1. Al2O3–TiO2–SiO2 glass (51.5 mol% Al2O3, 30.3 mol% TiO2, 18.2 mol% SiO2): r²SCAN+rVV10 (remark: a learned potential made the glass) S_vib(300 K) 1.66 k_B per atom, zero point energy E_ZP 89.7 meV atom⁻¹
2. Zr2Ti2N3 (space group C2/m, monoclinic): r²SCAN energy above the convex hull 0.0 meV atom⁻¹, crystal binding energy relative to isolated atoms 6.78 eV per atom, density of states at the Fermi level 0.47 per eV per atom, bare Sommerfeld coefficient 7.70 mJ/(mol K²), D_calc 6.17 g cm⁻³
3. Rh2In3 (space group P-3m1, trigonal): r²SCAN energy above the convex hull 19 meV atom⁻¹, crystal binding energy relative to isolated atoms 4.08 eV per atom, density of states at the Fermi level 0.64 per eV per atom, bare Sommerfeld coefficient 7.50 mJ/(mol K²), D_calc 9.54 g cm⁻³
4. FeRh3Ir (space group P2_1/m, monoclinic): r²SCAN energy above the convex hull 32 meV atom⁻¹, crystal binding energy relative to isolated atoms 5.70 eV per atom, density of states at the Fermi level 0.95 per eV per atom, bare Sommerfeld coefficient 11.20 mJ/(mol K²), D_calc 13.6 g cm⁻³, formation enthalpy with spin-orbit coupling -0.085 eV per atom
5. TiMnRu2 (space group P4/mmm): r²SCAN energy above the convex hull 0.0 meV atom⁻¹, crystal binding energy relative to isolated atoms 5.62 eV per atom, density of states at the Fermi level 0.46 per eV per atom, bare Sommerfeld coefficient 4.36 mJ/(mol K²), D_calc 9.11 g cm⁻³
6. VWGe2Si2 (space group P4mm, tetragonal): PBEsol+DMFT γ_el 4.992 mJ/(mol K²)
7. K2MgRh2O6 (space group R-3, rhombohedral): r²SCAN energy above the convex hull 48 meV atom⁻¹, crystal binding energy relative to isolated atoms 4.35 eV per atom, density of states at the Fermi level 0.41 per eV per atom, bare Sommerfeld coefficient 10.7 mJ/(mol K²), D_calc 4.53 g cm⁻³
8. HoCuP2 (space group P4/nmm, tetragonal): r²SCAN energy above the convex hull 22 meV atom⁻¹, density of states at the Fermi level 0.21 per eV per atom, bare Sommerfeld coefficient 1.96 mJ/(mol K²), D_calc 7.28 g cm⁻³
9. NdPt2Si2 (space group P4/nmm, tetragonal): r²SCAN (remark: 4f levels left out) energy above the convex hull 0.0 meV atom⁻¹, density of states at the Fermi level 0.45 per eV per atom, bare Sommerfeld coefficient 5.35 mJ/(mol K²), D_calc 11.03 g cm⁻³, formation enthalpy with spin-orbit coupling -1.158 eV per atom
10. CoTe2 (space group P6_3mc, hexagonal): r²SCAN+rVV10 energy above the convex hull 35 meV atom⁻¹, crystal binding energy relative to isolated atoms 3.49 eV per atom, density of states at the Fermi level 0.44 per eV per atom, bare Sommerfeld coefficient 3.15 mJ/(mol K²), D_calc 7.56 g cm⁻³, formation enthalpy with spin-orbit coupling -0.156 eV per atom [experiment: CoTe2 (Pnnm): Sommerfeld coefficient = 12.45 mJ/(mol K²) (below 7 K, from the heat capacity, on a single crystal), formation enthalpy = -19.5 kcal/mol, or -0.282 eV/atom (measured at 603-723 K, corrected to 298 K with estimated heat capacity change, emf cell); CoTe2 (marcasite, Pnnm): cohesive energy = 3.1 eV per atom (atomization enthalpy at 298 K, emf cell), density = 8 g/cm³ (from X-ray cell)]
11. IrRhAl2 (space group Fm-3m, cubic), (110) surface, thickness t = 6.3 Å: PBEsol+DMFT γ_el 3.520 mJ/(mol K²)
12. CoNiCu4 (space group P4/mmm, tetragonal): PBEsol+DMFT γ_el 38.040 mJ/(mol K²)
13. ZrNi2Sn2 (space group P4/nmm, tetragonal): r²SCAN energy above the convex hull 287 meV atom⁻¹, crystal binding energy relative to isolated atoms 4.55 eV per atom, density of states at the Fermi level 0.41 per eV per atom, bare Sommerfeld coefficient 4.85 mJ/(mol K²), D_calc 8.26 g cm⁻³, formation enthalpy with spin-orbit coupling -0.248 eV per atom
14. Sc4Co2NiGa (space group R-3m, rhombohedral): r²SCAN energy above the convex hull 18 meV atom⁻¹, crystal binding energy relative to isolated atoms 4.58 eV per atom, density of states at the Fermi level 0.39 per eV per atom, bare Sommerfeld coefficient 7.44 mJ/(mol K²), D_calc 5.35 g cm⁻³
15. Cu3PSe4 (space group P-43m): r²SCAN energy above the convex hull 35 meV atom⁻¹, crystal binding energy relative to isolated atoms 3.32 eV per atom, density of states at the Fermi level 0.25 per eV per atom, bare Sommerfeld coefficient 4.80 mJ/(mol K²), D_calc 5.44 g cm⁻³
16. TaNi4P2 (space group P4_2/mnm, tetragonal), (001) surface, thickness t = 5.2 Å: PBEsol+DMFT γ_el 21.224 mJ/(mol K²)
17. Tm2Ni2Cd3 (space group Cmmm, orthorhombic): r²SCAN+DMFT at 600 K with a fixed double counting (remark: 4f levels left out) magnetic-ion PDOS normalized to the total DOS at the poorer DMFT gap edge (0 when the gap is absent or determined by a wide band) 0.00 %, electronic heat capacity coefficient by DMFT 7.35 mJ/(mol K²)
18. Nb2Cu3Al (space group P63/mmc): r²SCAN energy above the convex hull 40 meV atom⁻¹, crystal binding energy relative to isolated atoms 4.84 eV per atom, density of states at the Fermi level 0.81 per eV per atom, bare Sommerfeld coefficient 11.46 mJ/(mol K²), D_calc 7.94 g cm⁻³
19. RbSrOs2O8 (space group C2/m, monoclinic): r²SCAN energy above the convex hull 97 meV atom⁻¹, crystal binding energy relative to isolated atoms 5.01 eV per atom, density of states at the Fermi level 0.32 per eV per atom, bare Sommerfeld coefficient 8.9 mJ/(mol K²), D_calc 5.05 g cm⁻³, formation enthalpy with spin-orbit coupling -1.556 eV per atom
20. gamma-MoC: PBEsol+DMFT γ_el 1.028 mJ/(mol K²) [experiment: MoC (phase not stated): Sommerfeld coefficient = 4.4 mJ/(mol K²) (nearly stoichiometric, composition closest to 1:1)]
21. VSn2S6 (space group R-3, rhombohedral): PBEsol+DMFT γ_el 14.274 mJ/(mol K²)
22. Y2ScRhPd2Sn3 (space group Amm2, orthorhombic): r²SCAN energy above the convex hull 12 meV atom⁻¹, crystal binding energy relative to isolated atoms 4.92 eV per atom, density of states at the Fermi level 0.38 per eV per atom, bare Sommerfeld coefficient 7.92 mJ/(mol K²), D_calc 7.98 g cm⁻³, formation enthalpy with spin-orbit coupling -0.956 eV per atom
23. MgRuO4 (space group Pnc2, orthorhombic), +1.6% (001) biaxial strain, out-of-plane dimension fixed: PBEsol+DMFT γ_el 11.172 mJ/(mol K²)
24. Ca2Ir2InSn3 (space group Cm): r²SCAN energy above the convex hull 0.0 meV atom⁻¹, crystal binding energy relative to isolated atoms 4.45 eV per atom, density of states at the Fermi level 0.39 per eV per atom, bare Sommerfeld coefficient 7.44 mJ/(mol K²), D_calc 8.72 g cm⁻³, formation enthalpy with spin-orbit coupling -0.613 eV per atom